Simulation summary

- delafossite AgFeO2 [R-3m]: r²SCANh computed direct gap E_g^dir 2.07 eV, ρ_calc 6.58 g/cm3, ΔE vs. competing phases -16 meV/atom; vs observed: optical gap = 1.82 eV (3-layer polytype, powder, diffuse reflectance), density = 6.39 g/cm³ (delafossite, single crystal, Berman balance in toluene)
- NH4CoPO4·H2O [Pnma]: HSE06 computed direct gap E_g^dir 4.64 eV
- Cu5CoSc6O13 [Amm2]: r²SCAN+U computed direct gap E_g^dir 0.30 eV
- PbGeTeSe [R3m]: HSE06 computed direct gap E_g^dir 0.96 eV
- FrTbCdSe3 [Cmcm]: HSE06 (remark: 4f levels left out) computed direct gap E_g^dir 2.95 eV, computed E_gap with SO coupling 2.82 eV, computed minimum direct band gap with spin-orbit coupling 2.82 eV
- CuGeP14 [P-1]: HSE06 computed direct gap E_g^dir 1.86 eV, computed E_gap with SO coupling 1.86 eV
- K2Cu3Zn(PO4)3F [P21/m]: HSE06 computed direct gap E_g^dir 4.06 eV
- ordered Sr0.5Ca0.5CO3 [Pmc2_1]: GW (G0W0 from r²SCAN) computed direct gap E_g^dir 8.40 eV, VBM quasiparticle weight Z 0.80, Z(CBM) 0.87, computed E_gap with SO coupling 8.31 eV, computed minimum direct band gap with spin-orbit coupling 8.40 eV